Simulation summary

[r²SCANh] Sn3GeO8 (Cm, no. 8), neutral missing tin atom (site 2 of 3), supercell size: 36 atoms: theoretical electronic gap between occupied and empty levels = 1.034 eV, total magnetic moment per cell = 4 μ_B, max. atomic spin moment ms = 0.845 μ_B
[r2SCAN] Sc3NiZn2 (Cmmm): shear elastic modulus = 45.8 GPa, modulus of elasticity in tension = 118 GPa, Poisson's coefficient ν = 0.29, density = 5.14 g cm⁻³, hydrostatic bulk modulus = 91.4 GPa, universal anisotropy = 0.87
[r2SCAN] LaScZn2In2 intermetallic (P3m1, no. 156): mean net atomic charge of La from Bader analysis = 1.37 e, mean net atomic charge of Sc from Bader analysis = 1.47 e, mean net atomic charge of Zn from Bader analysis = -0.60 e, mean net atomic charge of In from Bader analysis = -0.82 e
[r²SCAN+rVV10 with HSE06 band edges] greenockite (cadmium sulfide), dysprosium substituting for cadmium, optimal growth conditions for forming the defect (remark: further charges may be stable): E_f(q = +1, EF = E_VBM) = -0.81 eV, E_f(q = 0, EF = E_VBM) = 1.39 eV
[r2SCAN] YTi2Pt2In3 intermetallic (Amm2, no. 38): DOS at EF with SOC = 0.39 per eV per atom
[r²SCAN+rVV10] Y8GaSb3Te4 (R-3m, no. 166): B0 = 64 GPa
[r2SCAN] Sc2Zn2Ga intermetallic (C2/m, no. 12): average atomic basin volume of scandium from Bader analysis = 12.7 Å3, average atomic basin volume of zinc from Bader analysis = 22.0 Å3, average atomic basin volume of gallium from Bader analysis = 22.1 Å3
[r²SCAN+SOC] PdTeI2 (P-1, no. 2) (remark: The undoped crystal's own electrons and holes change the coefficient by 10 μV/K or more up to 10¹⁸ per cm³ at 300 K, up to 10²⁰ at 600 K and up to 10²⁰ at 900 K, and the second set's often at heavier doping and lower temperature too. Those values, of which some even have their sign reversed, hang on the gap, and on giving electrons and holes the same relaxation time. r2SCAN usually makes a gap too narrow. HSE06 gives these bands a gap of 0.49 eV): 300 K thermoelectric power (TEP) without doping = -140 μV/K, 600 K thermoelectric power (TEP) without doping = -86 μV/K, 900 K thermoelectric power (TEP) without doping = -74 μV/K
[r²SCAN+rVV10 with HSE06 band edges] K2Mg2AsP (P4mm, no. 99), missing magnesium atom: (-1/-2) defect level above the top of the valence band = 0.98 eV, (-1/-2) defect level below the bottom of the conduction band = 1.29 eV
[r2SCAN] Ca4OCl6 (P63mc, no. 186): low-frequency dielectric constant = 9.8
[r2SCAN] Pd3B (palladium boride) (P6322, no. 182): volume = 13.3 A^3/atom; vs measured: Pd3B (Pnma): volume 12.49 Å³/atom (diffraction)
[r2SCAN] In4GeS4 (Pa-3, no. 205): one-dimensional rms displacement of In atoms at 298 K = 0.113 Å, one-dimensional rms displacement of Ge atoms at 298 K = 0.103 Å, one-dimensional rms displacement of S atoms at 298 K = 0.110 Å
[r2SCAN] TlAg4F7 (thallium silver fluoride) (P-1, no. 2): theoretical minimum direct energy gap = 0.74 eV, theoretical band gap with SOC = 0.29 eV
[r2SCAN] Mg4PtSn3 (P4/mmm): Re εr at 633 nm wavelength = -25, Im(ε) at 633 nm = 14
[SCAN] chalcopyrite MgSiAs2 (I-42d): theoretical direct band gap = 1.488 eV; vs measured: optical gap 1.83 eV (at an unstated temperature)
[HSE06+SOC] CoAuS2 (cobalt gold sulfide) (P63/mmc, no. 194), holes: thermoelectric power at 300 K and a carrier density of 1e+18 cm⁻³ = 433 μV/K, thermoelectric power at 300 K and a carrier density of 1e+19 cm⁻³ = 243 μV/K
[r²SCAN+SOC] Fe8Co2Ge (iron cobalt germanide) (C2/m, no. 12): Co orbital moment for magnetization along the b axis = 0.075 μ_B
[PBEsol] Co5Ge3 (cobalt germanide) (P63/mcm, no. 193): B0 = 157 GPa
[HSE06] NaLiCdTiO4 (I-4, no. 82), (001) in-plane biaxial strain of -3%: theoretical direct band gap = 5.213 eV
[PBEsol] RbNaCa2P2 (rubidium sodium calcium phosphide) (P4mm, no. 99): theoretical direct band gap = 1.127 eV
[r²SCAN+rVV10] C11H18Cl2N4OPdS (P-1, no. 2): average atomic basin volume of nitrogen from Bader analysis = 11.1 Å3, average atomic basin volume of hydrogen from Bader analysis = 6.0 Å3, average atomic basin volume of palladium from Bader analysis = 21.3 Å3, average atomic basin volume of carbon from Bader analysis = 10.0 Å3, average atomic basin volume of oxygen from Bader analysis = 17.3 Å3, average atomic basin volume of sulfur from Bader analysis = 17.1 Å3
[optPBE-vdW] FeCoNi2 intermetallic (I4/mmm, no. 139), (001) in-plane biaxial strain of +2.4%: volume = 11.4 A^3/atom
[r²SCAN+rVV10] ZnSb (P-1): Re εr at 633 nm wavelength = 14, Im(ε) at 633 nm = 16
[r²SCAN+rVV10] K3ScU2S6 (C2/m): magnetization = 0.23 T, spin polarization of the density of states at the Fermi level = 100 %
[r2SCAN] V2B (vanadium boride) (Fddd, no. 70): imaginary part of the interband dielectric function at 3 eV = 19, imaginary part of the interband dielectric function at 5 eV = 14
[r2SCAN] NiPu2ZrS5 (nickel plutonium zirconium sulfide) (Cmc21, no. 36): PDOS(EF) of nickel 3d orbitals per eV per atom of Ni = 0.22, PDOS(EF) of plutonium 6d orbitals per eV per atom of Pu = 0.027, PDOS(EF) of plutonium 5f orbitals per eV per atom of Pu = 0.16, PDOS(EF) of zirconium 4d orbitals per eV per atom of Zr = 0.055, PDOS(EF) of sulfur 3p orbitals per eV per atom of S = 0.033
[HSE06] PbZnCl4 (I41/amd): theoretical minimum direct energy gap = 5.10 eV, theoretical band gap with SOC = 4.27 eV, theoretical minimum vertical band gap in the presence of SOC = 4.36 eV
[HSE06] MgMo2O4 (magnesium molybdenum oxide) (Fd-3m, no. 227), pressure: 12 GPa: theoretical VBM–CBM gap = 0.00 eV
[r2SCAN] Nb14MoIr intermetallic (P4/mmm, no. 123): unscreened free-carrier plasma energy ħω_p = 6.84 eV, lowest of the three principal unscreened plasma energies = 6.76 eV, first (lowest) plasmon energy = 11.39 eV, −Re(ε)/Im(ε) at a wavelength of 633 nm = 0.20, solar absorptance at zero transmittance = 31 %, visible light transmittance of a 10 nm film = 17 %
[r2SCAN] IrPdZn5 intermetallic (P4/mmm, no. 123): intensity reflection coefficient at 450 nm = 50 %, intensity reflection coefficient at 550 nm = 55 %, intensity reflection coefficient at 633 nm = 63 %, intensity reflection coefficient at 650 nm = 67 %
[PET-MAD-S 1.6 (machine-learned potential)] Ra3SrSe4 (radium strontium selenide) (Cmmm, no. 65): lowest zone-center optical phonon frequency (negative if imaginary) = 49.42 cm⁻¹
[r2SCAN] Hf5Co4Ru intermetallic (P4/mmm, no. 123): density of electronic states at εF = 0.38 per eV per atom